DFT results

orthorhombic SrV2O6(100)/rhombohedral GeSb2Te4(0001) junction / r²SCAN+rVV10 with HSE06 band edges / hole barrier from SrV2O6 into GeSb2Te4 -3.87 eV
rubidium hydroxide [Cmc2_1] / r2SCAN / mean net atomic charge of Rb from Bader analysis 0.84 e / mean net atomic charge of O from Bader analysis -1.37 e / mean net atomic charge of H from Bader analysis 0.53 e
scheelite-type yttrium orthoarsenate / HSE06 / V/N 12 Å³ per atom; vs observed: YAsO4 (I41/amd): volume 12.40 Å³/atom (diffraction)
V2Te3 [C2/m], 2D sheet, 1L nanosheet / HSE06+D3(BJ) (remark: doubtful: it includes the strain energy of another functional's geometry) / formation energy from the elements -0.2 eV atom⁻¹
Zn2GaTaN4 [Pmn2_1] / r2SCAN / one-dimensional r.m.s. amplitude of vibration of zinc atoms at 298 K 0.076 angstrom / one-dimensional r.m.s. amplitude of vibration of gallium atoms at 298 K 0.065 angstrom / one-dimensional r.m.s. amplitude of vibration of tantalum atoms at 298 K 0.057 angstrom / one-dimensional r.m.s. amplitude of vibration of nitrogen atoms at 298 K 0.071 angstrom
BaRh2In2 [C2/m] / r2SCAN / worst-axis ρ0λ 44.1 ×10⁻¹⁶ Ω m²
HgZn7S6Te2 [P3m1], biaxially strained by +3% in the (0001) plane, cell otherwise fixed / GW (G₀W₀@r²SCAN) / computed Eg (direct) 1.167 eV
sulphotsumoite (Bi3Te2S), evaluated at temperature T = 300 K / r²SCAN+rVV10 / wavenumber below which vibrational modes carry 50% of the heat current 31 cm⁻¹ / wavenumber below which vibrational modes carry 90% of the heat current 82 cm⁻¹
Mn12Ge5 [R32] / r2SCAN / fractional change in magnetic moment per fractional change in volume 0.79 / K 70.7 GPa
stannite Cu2ZnSiTe4, P on the Si site / HSE06 / (1+/0) defect level above the top of the valence band 0.46 eV / (1+/0) defect level below the bottom of the conduction band 0.68 eV / (0/1-) defect level above the top of the valence band 0.86 eV / (0/1-) defect level below the bottom of the conduction band 0.28 eV
Fr2AgSbBr6 [Fm-3m] / r²SCAN + SOC / spin-splitting energy ΔE (VB) 0.00 meV / linear-in-k valence-band spin-splitting parameter 0.00 eV Å / energy separation of the spin-split conduction bands 0.00 meV / linear spin-splitting coefficient of the conduction band 0.00 eV Å
LaAgPF [P4/nmm] / r2SCAN / electron occupation of the 5d subshell per lanthanum atom 1.6 / occupied La 5d band center relative to the valence band maximum -4.11 eV / electron occupation of the 4f subshell per lanthanum atom 0.2 / occupied La 4f band center relative to the valence band maximum -2.94 eV / electron occupation of the 4d subshell per silver atom 9.8 / occupied Ag 4d band center relative to the valence band maximum -4.94 eV
SrCuP [P6_3/mmc] / r²SCAN + SOC (remark: The undoped crystal's own electrons and holes change the coefficient by 10 μV/K or more up to 10²⁰ per cm³ at 300 K, up to 10²⁰ at 600 K and up to 10²⁰ at 900 K, and the second set's often at heavier doping and lower temperature too. Those values hang on the overlap, and on giving electrons and holes the same relaxation time. r2SCAN can close a real gap. HSE06 gives these bands a gap of 0.35 eV) / intrinsic thermopower at 300 K 3 uV/K / intrinsic thermopower at 600 K 13 uV/K / intrinsic thermopower at 900 K 17 uV/K
GaAlN2 [P3m1], vacancy on the Ga sublattice / r²SCAN with HSE06 band edges / (0/1-) defect level above the top of the valence band 1.79 eV / (0/1-) defect level below the bottom of the conduction band 2.43 eV / (2-/3-) defect level above the top of the valence band 2.98 eV / (2-/3-) defect level below the bottom of the conduction band 1.23 eV
Nd4PdO7(3-10) surface [P-1], O termination above Nd3O5 (out of Nd6Pd2O10), Nd and O, from the bulk band edges / HSE06 (remark: 4f levels left out) / surface ionisation energy 5.3 eV
a-Al–La–B–Si–O–N (20.4 at.% Al, 9.8 at.% La, 6.8 at.% B, 5.5 at.% Si, 39.7 at.% O and 17.8 at.% N) / r²SCAN+rVV10 (remark: a learned potential made the glass) / density 3.985 g/cm³ / Young's modulus (Y) 116.229 GPa / avg. CN of cations 4.685 / average distance between bonded atoms 2.024 angstrom / ΔE_form -2.609 eV atom⁻¹
a-ZrO2, vacancy on the O site, average over sites / HSE06 (remark: this method missed its lab check; a learned potential made the glass; only 6 of 12 sites gave a value) / vertical charge transition level above the VBM, charge +1 to 0 5.11 eV / unrelaxed charge transition level, energy below E_CBM, +1 → 0 in the +1 geometry 0.17 eV
2H-barium nickel trioxide [P6_3/mmc] / r²SCAN+U + SOC / thermopower S (undoped, a direction, 900 K) 475 uV/K / undoped thermopower at 900 K with ∇T along c -603 uV/K
Ca4Bi6O13 [Amm2] / r2SCAN / dominant Raman mode frequency 583 cm⁻¹ / percentage share of the strongest Raman line in the spectrum's area 15 / absolute Raman efficiency of the dominant peak 440 ×10⁻⁹ per cm per sr / summed Raman efficiency ΣS_i (all peaks) 3100 ×10⁻⁹ per cm per sr / average electronic contribution to the dielectric constant 4.99
ZrTiCoIr [F-43m] / r2SCAN / spontaneous magnetization 0.32 T / spin polarization at the Fermi level 59 %
AgIn2Sb [P4/mmm] / MACE-MPA-0 (machine-learned potential) / formation energy from the elements 0.1 eV atom⁻¹
LiAg2Sb [Pmmn] / r2SCAN / RMS Fermi velocity vF,rms 6.50 10⁵ m/s / ωp,a 1.82 eV / plasma frequency along the b axis 1.68 eV / plasma frequency for light polarized along c 1.97 eV
LaNiOs [Imma] / r2SCAN / worst-axis ρ0λ 22.2 ×10⁻¹⁶ Ω m² / spin polarization of the current 1 %
Mn3PdP2 [Pmc2_1] / r2SCAN / electron occupation of the 3d subshell per manganese atom 5.6 / occupied Mn 3d band centre relative to EF -3.32 eV / electron occupation of the 4d subshell per palladium atom 9.2 / occupied Pd 4d band centre relative to EF -4.13 eV / electron occupation of the 3p subshell per phosphorus atom 4.1 / occupied P 3p band centre relative to EF -4.76 eV